NbN (rock-salt, Fm-3m, Z = 4) | experimental | unit cell volume 86.29 Å³, or 10.79 Å³ per atom
Sr2MnGe2S6O (P-421m, Z = 2, 295 K, powder X-ray diffraction) | experimental | unit cell volume 562 Å³, or 23.42 Å³ per atom
SiC (hexagonal, P63mc, Z = 6, long-period hexagonal polytype, not 2H wurtzite) | experimental | unit cell volume 124.1 Å³, or 10.34 Å³ per atom
TlSbO3 (P6322, Z = 4, diffraction) | experimental | unit cell volume 348 Å³, or 17.40 Å³ per atom
RbCaH3 (Pm-3m, 5 atoms per cell, diffraction) | experimental | unit cell volume 94.01 Å³, or 18.80 Å³ per atom
CuH4Cl2O2 (Pmna, Z = 2, 100 K, diffraction) | experimental | unit cell volume 221.3 Å³, or 12.30 Å³ per atom
RbGaBP2HO9 (P21/c, 60 atoms per cell, 295 K, diffraction) | experimental | unit cell volume 726.2 Å³, or 12.10 Å³ per atom
CaNi5 (P6/mmm, 6 atoms per cell, powder, before hydrogen activation, X-ray diffraction) | experimental | unit cell volume 83.6 Å³, or 13.93 Å³ per atom